DFT results

Pb2YSbO6 (space group Fm-3m) by r2SCAN meta-GGA → E_f -2.01 eV/atom
wolframite-type MgMoO4 by r2SCAN meta-GGA → E_f -2.48 eV/atom [measured: MgMoO4 (C2/m): formation enthalpy -1400 kJ/mol (298 K, Kubaschewski's thermochemical tables)]
Zn2Si2AsP2Sb (space group P1) by DFT (PBEsol) → E_f -0.15 eV/atom
trigonal Ta5Nb3O12 (space group No. 150) by HSE06 hybrid DFT → E_f -2.29 eV/atom
tetragonal SrS3 (space group No. 113) by DFT (PBEsol) → E_f -1.11 eV/atom
MgCdPbHgSe4 (space group I-4) by WC (remark: doubtful: it includes the strain energy of another functional's geometry) → E_f -0.53 eV/atom
IrSb3 (space group Im-3) by DFT (PBE) → E_f -0.32 eV/atom [measured: formation enthalpy -182 kJ/mol (powder, high-temperature direct synthesis calorimetry)]
scheelite ZrGeO4 by r2SCAN+rVV10 → E_f -2.87 eV/atom